Calculated properties

## Rh-Ir-Zn compound Rh2IrZn8 [Immm, orthorhombic]
DFT (r2SCAN) results
average volume per atom: 14.0 Å³/atom

## K2Ge2Se5 [P2_1/c, monoclinic]
MACE-MPA-0 (machine-learned potential) results
average volume per atom: 34.1 Å³/atom
experimental value: volume 31.09 Å³/atom (100 K, diffraction)

## C18H15AlCl3P [P-1, triclinic]
r2SCAN+rVV10 results
average volume per atom: 11.8 Å³/atom

## ScSb3Se4TeS [Pm, monoclinic]
r2SCAN+D3(BJ) results
average volume per atom: 27.0 Å³/atom

## SnPbGe3Si3 [Pm, monoclinic]
PET-OMAD-S (machine-learned potential) results
average volume per atom: 24.7 Å³/atom

## Mg3Hg3S2Te4 [P3m1, trigonal]
DFT-PBEsol results
average volume per atom: 30.5 Å³/atom

## Cu6FeGeSe8 [F-43m]
DFT (r2SCAN) results
average volume per atom: 20.9 Å³/atom

## Yb-Pd-Cu compound YbPdCu4 [F-43m, cubic]
DFT (r2SCAN) results
average volume per atom: 14.2 Å³/atom

## La2AlTe [P4/mmm]
DFT (r2SCAN) results
average volume per atom: 33.8 Å³/atom

## rubidium azide (RbN3) [R-3m, rhombohedral]
hybrid DFT (HSE06) results
average volume per atom: 24.0 Å³/atom

## IrSbXeF12 [Cc]
r2SCAN+rVV10 results
average volume per atom: 15.4 Å³/atom

## C2Si3 [Imma, orthorhombic], at 3 GPa
DFT-PBEsol results
average volume per atom: 11.9 Å³/atom

## Al2O3 [P63/mmc]
MACE-MPA-0 (machine-learned potential) results
average volume per atom: 9.3 Å³/atom
experimental value: Al2O3 (R-3c): volume 8.50 Å³/atom (diffraction)

## Ru5Ge (ruthenium germanide) [Cmmm, orthorhombic]
DFT-PBEsol results
average volume per atom: 13.6 Å³/atom

## Hf-Pd-Zn compound HfPd2Zn [Pmmn, orthorhombic]
DFT (r2SCAN) results
average volume per atom: 15.8 Å³/atom

## C22H15NOS [P-1, triclinic]
r2SCAN+rVV10 results
average volume per atom: 9.7 Å³/atom

## MgBeTe2 [I-42d]
hybrid DFT (HSE06) results
average volume per atom: 27.5 Å³/atom

## FrFe(CO3)2 [R-3, rhombohedral]
r2SCAN+U results
average volume per atom: 14.5 Å³/atom

## FeNi5 [P4/mmm]
MACE-MPA-0 (machine-learned potential) results
average volume per atom: 11.1 Å³/atom

## Ir3Si2 (iridium silicide) [C2/m, monoclinic]
DFT (r2SCAN) results
average volume per atom: 14.1 Å³/atom

## Y-In-Zn compound Y4InZn [P4/mmm, tetragonal]
DFT (LDA) results
average volume per atom: 25.4 Å³/atom

## Ba-Sr-Pd-Ag compound BaSrPdAg [Amm2, orthorhombic]
DFT (r2SCAN) results
average volume per atom: 31.3 Å³/atom

## carbon ditelluride (CTe2) [P4_2/mnm, tetragonal]
optB88-vdW results
average volume per atom: 37.0 Å³/atom

## Au-Ag-Zn compound Au2AgZn [P4/mmm, tetragonal], at 8 GPa
r2SCAN+SOC results
average volume per atom: 15.6 Å³/atom